DFT results

## I-42d SiO2(110) on Pnnm CaCl2(010)
r2SCAN+rVV10 with HSE06 band edges results
valence offset (film less substrate): -1.14 eV
conduction offset (film less substrate): -0.36 eV

## ScTi4N6 in Cmcm
DFT-r2SCAN results
absorption of a small sphere in water (400 to 700 nm): 5.3 μm²/μm³
absorption of a small sphere in water (700 to 1350 nm): 8.0 μm²/μm³

## Sc4Pt3 in #148
DFT-r2SCAN results
permittivity at 633 nm (ε1): -5.4
permittivity at 633 nm (ε2): 13

## Hf3ZrAu2 in #99
DFT-r2SCAN results
bulk modulus: 138 GPa

## C11H9CuIN3O in #2
r2SCAN+rVV10 results
bulk modulus: 12 GPa

## AgAl3As2Te2 in #115, 300 K
r2SCAN+rVV10 results
frequency below which heat is carried in 100 nm grains (50%): 75 cm-1
frequency below which heat is carried in 100 nm grains (90%): 317 cm-1

## Sr2ZnSn2OS6 in P-421m
PBE0 results
energy of formation: -1.35 eV/atom

## ZnGa2GeN4 in I-42m, Sb on Ge's site, in equilibrium with the phases into which the crystal would decompose
r2SCAN with HSE06 band edges results
formation energy with Fermi level at valence band top (charge +1): 0.48 eV
formation energy with Fermi level at valence band top (charge 0): 3.45 eV

## CsRuF5 in #15
DFT-r2SCAN results
volume: 18.1 Å³/atom

## NdInVN3 in #14
DFT-r2SCAN results
density: 6.59 g/cm³
energy above competing phases: 35 meV/atom
states at Fermi level: 0.22 per eV per atom

## Sr2ZnSi2O7 in P-421m
DFT-r2SCAN results
remark: without LO-TO splitting
top optical phonon: 1008 cm-1
experiment: highest zone-centre phonon 1007 cm⁻¹ (powder, FT-IR absorption in KBr discs)

## Ag3SbBr8 in #166
r2SCAN+rVV10 results
net spin moment (with spin-orbit coupling): 1.38 μB per formula unit